{"formula": "NbPO5 (Pnma, 28 atoms per cell, diffraction)", "source": "measured", "unit-cell volume": "399 Å³, or 14.25 Å³ per atom"}
{"formula": "ZrSbCo (MgAgAs type (half-Heusler), F-43m, Z = 4)", "source": "measured", "unit-cell volume": "223.4 Å³, or 18.62 Å³ per atom"}
{"formula": "Na2BeB2O5 (C2/c, Z = 4, 293 K, diffraction)", "source": "measured", "unit-cell volume": "420.3 Å³, or 10.51 Å³ per atom"}
{"formula": "ZnS (wurtzite 2H, P63mc, 4 atoms per cell)", "source": "measured", "unit-cell volume": "79.03 Å³, or 19.76 Å³ per atom"}
{"formula": "LiCrS2 (filled CdI2 type, P-3m1, Z = 1)", "source": "measured", "unit-cell volume": "62.27 Å³, or 15.57 Å³ per atom"}
{"formula": "Na4TeO5 (P-1, Z = 2, diffraction)", "source": "measured", "unit-cell volume": "237.7 Å³, or 11.88 Å³ per atom"}
{"formula": "Li2FeSiO4 (orthorhombic Pmnb polymorph, Pnma, Z = 4, 300 K, Pmnb setting, powder X-ray diffraction)", "source": "measured", "unit-cell volume": "336.9 Å³, or 10.53 Å³ per atom"}
{"formula": "LiYS2 (R-3m, hexagonal axes, Z = 3)", "source": "measured", "unit-cell volume": "244.2 Å³, or 20.35 Å³ per atom"}
{"formula": "YbCl2 (Pbca, Z = 8, diffraction)", "source": "measured", "unit-cell volume": "614.6 Å³, or 25.61 Å³ per atom"}
{"formula": "OsF6 (Pnma, 28 atoms per cell, diffraction)", "source": "measured", "unit-cell volume": "396.5 Å³, or 14.16 Å³ per atom"}
{"formula": "Ni2In3 (δ', D5_13, P-3m1, 5 atoms per cell)", "source": "measured", "unit-cell volume": "88.25 Å³, or 17.65 Å³ per atom"}
{"formula": "Na3PSe4 (I-43m, 16 atoms per cell, powder)", "source": "measured", "unit-cell volume": "390.5 Å³, or 24.41 Å³ per atom"}
{"formula": "CoFe2O4 (cubic spinel, Fd-3m, Z = 8, ceramic, 298 K, XRD)", "source": "measured", "unit-cell volume": "595.8 Å³, or 10.64 Å³ per atom"}
{"formula": "USO (P4/nmm, 6 atoms per cell, diffraction)", "source": "measured", "unit-cell volume": "98.86 Å³, or 16.48 Å³ per atom"}
{"formula": "ScSb (rock-salt, Fm-3m, Z = 4)", "source": "measured", "unit-cell volume": "201.2 Å³, or 25.15 Å³ per atom"}
{"formula": "BaFe12O19 (M-type, P63/mmc, Z = 2)", "source": "measured", "unit-cell volume": "696.2 Å³, or 10.88 Å³ per atom"}
{"formula": "K2Te (C1, Fm-3m, 12 atoms per cell)", "source": "measured", "unit-cell volume": "540.9 Å³, or 45.08 Å³ per atom"}
{"formula": "MgCr2O4 (Fd-3m, Z = 8, diffraction)", "source": "measured", "unit-cell volume": "578.6 Å³, or 10.33 Å³ per atom"}
{"formula": "Mn2O3 (Ia-3, Z = 16, diffraction)", "source": "measured", "unit-cell volume": "835.9 Å³, or 10.45 Å³ per atom"}
{"formula": "Li15Si4 (I-43d, Z = 4)", "source": "measured", "unit-cell volume": "1220 Å³, or 16.05 Å³ per atom"}
{"formula": "HoRu2Ge2 (CeAl2Ga2 type, I4/mmm, Z = 2)", "source": "measured", "unit-cell volume": "173.8 Å³, or 17.38 Å³ per atom"}
{"formula": "LaZnNi (P-62m, Z = 3, single crystal, single-crystal diffraction)", "source": "measured", "unit-cell volume": "181 Å³, or 20.11 Å³ per atom"}
{"formula": "SiO2 (P3221, 9 atoms per cell, diffraction)", "source": "measured", "unit-cell volume": "112.3 Å³, or 12.48 Å³ per atom"}
{"formula": "K3AgSn3Se8 (tetragonal, P4/nbm, Z = 2, single crystal)", "source": "measured", "unit-cell volume": "877.3 Å³, or 29.24 Å³ per atom"}